Simulation summary

At the r2SCAN level, Ni5GeSb [P4/mmm, tetragonal] shows an unscreened Drude ħω_p of 4.05 eV, a smallest principal value of unscreened ħω_p of 3.79 eV, an energy of the lowest-lying plasmon of 17.52 eV, a −Re(ε)/Im(ε) at a wavelength of 633 nm of 0.57, a solar energy absorption of an opaque layer of 36 % and a visible light transmission (VLT) through a 10 nm film of 29 %.
According to r2SCAN + SOC, Li2HgPdF8 [Cmmm, orthorhombic] has a spin splitting ΔE_VB of 0.00 meV, a coefficient α of the SOC-induced valence-band spin splitting of 0.00 eV Å, a spin-orbit-induced spin splitting in the conduction band of 0.00 meV and a spin-splitting parameter α of the conduction band of 0.00 eV Å.
According to r2SCAN, a Ti5In(10-10) slab [P-62m, hexagonal] (17.5 Å film) has a N(E) within ~0.2 eV of E_F of 1.113 states/eV per atom.
At the r2SCAN with HSE06 band edges level, Mg_i in LiMg4Os2H13 [P6_3/mmc, hexagonal] (in equilibrium with the phases into which the crystal would decompose) (remark: further charges may be stable) shows an energy of formation for net charge +2 with the electron chemical potential at the VBM of -5.38 eV and an energy of formation for net charge 0 with the electron chemical potential at the VBM of 2.19 eV.
At the r2SCAN level, Ru6Al5As [Immm, orthorhombic] shows a ΔE_f of -0.7 eV/atom.
At the HSE06 level, Si(110)/MoSi2(001) heterointerface with Bi atoms occupying Si sites (1.59×10¹⁴ per cm²) (remark: an idealized interface; the same calculation in r2SCAN failed its lab check) shows an n-type Schottky barrier Φ_Bn of 0.44 eV and a hole barrier height of 0.71 eV.
According to HSE06, BaErAgSe3 [Cmcm, orthorhombic] (remark: 4f levels left out) has a theoretical lowest direct bandgap of 2.35 eV.
At the PET-OMAD-S (machine-learned potential) level, LuMoN3 [Cmcm] shows a bulk modulus B of 142 GPa.
According to r2SCAN, CaAg3Ga2 [Cmmm, orthorhombic] has a N(E) within ~0.2 eV of E_F of 0.325 states/eV per atom.
At the r2SCAN+rVV10 level, C17H12N2 [P-1] shows a density of states effective mass for electrons of 5.6 m_e, an effective density of states at the conduction band edge at 300 K of 3.3e+20 per cm³, an energy separation between the two lowest conduction bands of 0.03 eV, a hole effective mass m_h* of 3.5 m_e, a density-of-states mass m_d* for holes of 5.3 m_e and a 300 K effective density of valence-band states N_V of 3.1e+20 per cm³.
At the r2SCAN level, scheelite-type CaMoO4 [I4_1/a, tetragonal] shows an energy of the self-trapped electron level below the conduction band edge of 1.69 eV, a self-trapping energy E_ST for electrons of 0.71 eV and a small electron polaron binding energy on a metal or metalloid site of 0.71 eV.
As measured, Ta2O5 (Pmmm) at ambient pressure has a volume of 12.73 Å³/atom (diffraction). According to LDA, Ta2O5 [Cmmm] (at 1.5 GPa) has a volume of 13 A^3/atom.